{"compound": "silver(I) tricyanomethanide", "space_group": "R-3c, no. 167", "method": "DFT (r2SCAN)", "volume [Å³/atom]": 13.5}
{"compound": "aluminium", "method": "DFT (PBE)", "volume [Å³/atom]": 16.5, "experiment": "volume 16.41 Å³/atom (diffraction)"}
{"compound": "NbTaY2O8", "space_group": "P-4m2, no. 115", "system": "superlattice with a 1 + 1 repeat", "method": "MACE-MPA-0 (machine-learned potential)", "volume [Å³/atom]": 15.3}
{"compound": "beryllium silicon nitride", "space_group": "P2_1/c, no. 14", "method": "DFT (r2SCAN)", "volume [Å³/atom]": 8.7, "experiment": "BeSiN2 (Pna21): volume 8.36 Å³/atom (diffraction)"}
{"compound": "GaIn2P3", "space_group": "I-4m2, no. 119", "method": "DFT (PBEsol)", "volume [Å³/atom]": 23.5}
{"compound": "K4Cu2Te5", "space_group": "Imm2", "method": "DFT (r2SCAN)", "volume [Å³/atom]": 32.7}
{"compound": "cristobalite-type boron orthophosphate", "system": "(100) plane strained biaxially by +1%", "method": "DFT (r2SCAN)", "volume [Å³/atom]": 10.7, "experiment": "unstrained BPO4 (I-4): volume 10.38 Å³/atom (diffraction)"}
{"compound": "PbGeS3", "space_group": "P2_1, no. 4", "method": "r2SCAN+rVV10", "volume [Å³/atom]": 24.9}